| Compound | Symmetry | System | Method | Remark | Result |
|---|---|---|---|---|---|
| MnS6F2 | C2/m | - | r2SCAN+rVV10 and HSE06 | - | optical permittivity ε_opt 4.16; ionic dielectric constant 2.90; refr. index 2.04; n_max − n_min 0.235; R (below Eg) 0.117; electronic polarizability volume 20.4 Å³ per formula unit |
| Cl2F2Rb2Zn | I4/mmm | - | DFT-r2SCAN | - | average Bader charge of Rb 0.87 e; average Bader charge of Zn 1.37 e; average Bader charge of Cl -0.72 e; average Bader charge of F -0.83 e |
| BPd2 | Pnnm | (1 1 0) surface plane | RPBE | - | surface energy σ 1.1 J/m^2 |
| C20H22Cl2N2O6PdS2 | P-1 | - | r2SCAN+rVV10 | - | volume 10 Å³ per atom |
| CaGeN2 | I-42d | - | an estimate of Ce³⁺'s light (PBEsol ΔSCF and a learned potential's force constants, scaled to measurement) | - | estimated photon energy of 5d → 4f emission from trivalent cerium 2.63 eV |
| CsRbCdGe | Amm2 | - | DFT-r2SCAN | - | cesium 5p occupation number per atom 6.0; cesium 5p band centre (filled states only, valence band top at zero) -10.16 eV; rubidium 4p occupation number per atom 6.0; rubidium 4p band centre (filled states only, valence band top at zero) -12.94 eV; cadmium 4d occupation number per atom 10; cadmium 4d band centre (filled states only, valence band top at zero) -8.83 eV |
| perovskite GaLuO3 | - | (1 0 0) surface plane, 5.5 Å thick | HISS | doubtful: it includes the strain energy of another functional's geometry | surface energy σ 1.4 J/m^2 |
| HO8P2RbZn2 | P-1 | native hydrogen interstitial (H_{i}), at the chemical potential limit most favorable to the defect | r2SCAN with HSE06 band edges | - | E_form at the VBM (q = +1) -1.76 eV |
| Fe2MoV | P4/mmm | - | DFT-r2SCAN | - | energy width ΔE of the hyperbolic window 0.00 eV; average interband ε₂ between 800 and 2500 nm 43 |
| Ba2AgSi3 | Fddd | electrons | r2SCAN + spin-orbit coupling | The undoped crystal's own electrons and holes change the coefficient by 10 μV/K or more up to 10¹⁹ per cm³ at 300 K, up to 10²⁰ at 600 K and up to 10²⁰ at 900 K, and the second set's often at heavier doping and lower temperature too. Those values hang on the gap, and on giving electrons and holes the same relaxation time. r2SCAN usually makes a gap too narrow | peak τ-scaled power factor σS²/τ at 300 K 10 ×10¹⁰ W/(m K² s); peak τ-scaled power factor σS²/τ at 600 K 26 ×10¹⁰ W/(m K² s); peak τ-scaled power factor σS²/τ at 900 K 39 ×10¹⁰ W/(m K² s) |
| Fddd titanium digermanide (010) deposited on P4/mmm FeNi(101) | - | - | r2SCAN+rVV10 | - | work of separation (WoS) 3.18 J/m^2; shortest distance across the interface 2.35 Å; V_CPD -0.374 eV |
| CaGe2LaPd | C2/m | - | DFT-r2SCAN | - | volume 24 Å³ per atom |
| CdS5Sr2Zr | Cmc21 | - | DFT-r2SCAN | - | mh* along a 0.62 m₀; hole effective mass along [001] 1.2 m₀; hole effective mass along the b axis 2.3 m₀ |
| VWZr | Imma | - | DFT-PBEsol | - | electron-phonon coupling constant λ 0.432; conduction-electron mean free path at 300 K 3.930 nm |
| Au2F8Mg | P21/c | - | DFT-r2SCAN | - | elastic constant C11 67.4 GPa; elastic constant C12 12.4 GPa; elastic constant C13 20.1 GPa; elastic constant C22 30.3 GPa; elastic constant C23 11.4 GPa; elastic constant C33 43.4 GPa |
| C9H13ClNO2P | P-1 | - | r2SCAN+rVV10 shifted to the HSE06 gap | - | direct-transition absorption onset at α = 1 × 10⁴ cm⁻¹ 5.41 eV; theoretical absorption onset relative to the band gap 0.19 eV; direct-transition absorption onset at α = 10 × 10⁴ cm⁻¹ 5.45 eV; optical absorption coefficient for vertical transitions at a wavelength of 589 nm 0.00 per μm; ideal solar cell efficiency for a 0.5 μm thick absorber with direct absorption only 0.0 % |